1. IrRhZnAl (F-43m): PET-MAD-S 1.6 (machine-learned potential) softest optical mode frequency at q = 0 (negative if unstable) 169.1 1/cm
2. Sr6Co5O15 (C2), 300 K: r2SCAN+U lattice contribution to the thermal conductivity 2.7 W/m-K, κ_lat without phonon-isotope scattering 2.7 W/m-K, lattice thermal conductivity of a polycrystal with 100 nm grains 2.4 W/m-K, phonon thermal diffusivity 1.0 mm²/s, C_V 2.58 MJ/(m³ K), heat-capacity-weighted anharmonic phonon linewidth as a percentage of frequency 2.8
3. CuZn2AlTe4 (I-42m), electrons: r2SCAN + spin-orbit coupling Seebeck coefficient α for a doping density of 1e+18/cm³ at 300 K -272 μV K⁻¹, Seebeck coefficient α for a doping density of 1e+19/cm³ at 300 K -146 μV K⁻¹, Seebeck coefficient α for a doping density of 1e+20/cm³ at 300 K -73 μV K⁻¹, Seebeck coefficient α for a doping density of 1e+21/cm³ at 300 K -49 μV K⁻¹
4. Zr5FeRh2 (Pbam): r2SCAN ⟨ε_2^inter⟩ (800–2500 nm) 47
5. ZnZrCl6 (P-31c): r2SCAN+rVV10 E_form -1.88 eV per atom
6. a-Si23.6Sr15.8O55.8N4.8: HSE06 (remark: a learned potential made the glass) computed energy gap including band tails 4.805 eV
7. Zr3Mn3Ge2Si (P-62m): r2SCAN partial DOS of Zr 4d states at E_F per eV and Zr atom 0.56, partial DOS of Mn 3d states at E_F per eV and Mn atom 0.38, partial DOS of Ge 4s states at E_F per eV and Ge atom 0.005, partial DOS of Ge 4p states at E_F per eV and Ge atom 0.12, partial DOS of Si 3p states at E_F per eV and Si atom 0.39
8. Os2NBr8 (P-1): HSE06 maximum absolute local magnetic moment on Os (atomic-sphere integration) 0.44 μ_B, maximum absolute local magnetic moment on Br (atomic-sphere integration) 0.15 μ_B, maximum absolute local magnetic moment on N (atomic-sphere integration) 0.15 μ_B
9. Heusler MnCo2Si (Fm-3m), under biaxial strain of +3% in the (110) plane: HSE06 softest optical mode frequency at q = 0 (negative if unstable) 239.4 1/cm
10. Ca2Fe2O7 (Fd-3m): r2SCAN+U partial DOS of Ca 3d states at E_F per eV and Ca atom 0.024, partial DOS of Fe 3d states at E_F per eV and Fe atom 0.10, partial DOS of O 2p states at E_F per eV and O atom 0.16
11. YLuW2N6 (C2/c): PBEsol volume per atom 14.9 Å^3/atom
12. C14H12F3NO4 (P-1): r2SCAN+rVV10 mean net atomic charge of C from Bader analysis 0.51 e, mean net atomic charge of H from Bader analysis 0.06 e, mean net atomic charge of O from Bader analysis -1.16 e, mean net atomic charge of N from Bader analysis -1.21 e, mean net atomic charge of F from Bader analysis -0.67 e
13. SrCa2P2 (P-3m1): r2SCAN+rVV10 electron effective mass m_n* (density of states) 1.7 mₑ, CB effective density of states at 300 K 5.6e+19 per cm³, ΔE to next CB 1.05 eV, effective mass of a hole (m*_h) 1.2 mₑ, m*_DOS,h 1.8 mₑ, effective density of states in the valence band at 300 K 5.9e+19 per cm³
14. CuIrTaO6 (P4_2nm): r2SCAN energy separation to the next valence band of the same spin 0.00 eV
15. BaMgSiO4 (P6_3): r2SCAN shifted to the HSE06 gap refractive index in the long-wavelength limit 1.65, electronic dielectric constant 2.72, n at 589 nm 1.67, static electronic birefringence 0.001, 589 nm birefringence 0.001, Abbe number V_d 59
16. ZnAl2SnN4 (I-4): HSE06 computed band-gap energy 3.03 eV
17. tetragonal trinickel phosphide (110)/cubic gallium antimonide (110): r2SCAN+rVV10 minimum distance across the interface d_min 2.30 Å, interface dipole potential step ΔV 0.39 eV
18. Ca2CuGa3 (Cm): r2SCAN second-order elastic constant C44 45.4 GPa, second-order elastic constant C55 30.1 GPa, second-order elastic constant C66 46.9 GPa, second-order elastic constant C15 -1.1 GPa, second-order elastic constant C25 7.4 GPa, second-order elastic constant C35 -0.6 GPa
19. PdGaCrO6 (P42nm), at 300 K: r2SCAN lattice thermal conductivity along the a axis 15 W/m-K, lattice thermal conductivity along [010] 15 W/m-K, phonon thermal conductivity parallel to c 21 W/m-K
20. Ca2BiF (P4/nmm): r2SCAN K/G 1.73, longitudinal speed of sound 4.00 km/s, transverse acoustic velocity 2.28 km/s, Debye velocity 2.54 km/s, θ_D 261 K, minimum phonon thermal conductivity 0.57 W/m-K
21. Ti2MnNiSi2 (111) (Pmn2_1): r2SCAN+rVV10 surface formation energy 2.63 J/m2
22. PtAs2 (Pa-3): LDA volume per atom 17.5 Å^3/atom; vs measured: volume 17.70 Å³/atom (diffraction)
23. BaMg2Sb2 (P-3m1): diffusion Monte Carlo on cohesion (with LDA's fixed nodes, against r2SCAN+rVV10) diffusion Monte Carlo correction to the cohesive energy -0.29 eV per atom
24. BaBi2O4 (R-3m), negative charge carriers (e⁻): r2SCAN + spin-orbit coupling (S²σ/τ)_max at T = 300 K 18 ×10¹⁰ W/(m K² s), (S²σ/τ)_max at T = 600 K 30 ×10¹⁰ W/(m K² s), (S²σ/τ)_max at T = 900 K 35 ×10¹⁰ W/(m K² s)
25. Na4LaCe3S8 (R-3m): r2SCAN computed band-gap energy 0.91 eV
26. La2Pd2Te (P4/mbm): r2SCAN+rVV10 DOS at E_F 0.31 per eV per atom
27. NH4NaMnP2O7·3H2O (Cc): r2SCAN+U bulk modulus K 47 GPa
28. TiFe4Si3 (P4/mmm): r2SCAN one-dimensional rms displacement of Ti atoms at 298 K 0.050 Å, one-dimensional rms displacement of Fe atoms at 298 K 0.050 Å, one-dimensional rms displacement of Si atoms at 298 K 0.057 Å
29. KNp(SO4)2 (P-1): r2SCAN shifted to the HSE06 gap index of refraction at 21° to the b-axis for a wavelength of 589 nm 1.67, refractive index n at 25° from [100] (λ = 589 nm) 1.70, refractive index at 589 nm at 30° to the c axis 1.70
30. LaFe5Al7 (Imm2): r2SCAN magnetization M 0.87 μB per atom; vs measured: LaFe5Al7 (phase not stated): saturation moment per atom 0.415 μB (iron magnetization per formula unit)
31. VTc2Ga (Fm-3m), (210) surface: r2SCAN+rVV10 surface formation energy 2.88 J/m2
32. TlNiRuCl6 (P312): r2SCAN+U+rVV10 shifted to the HSE06 gap n_o(589 nm) 2.27, RI at 589 nm (along c) 2.37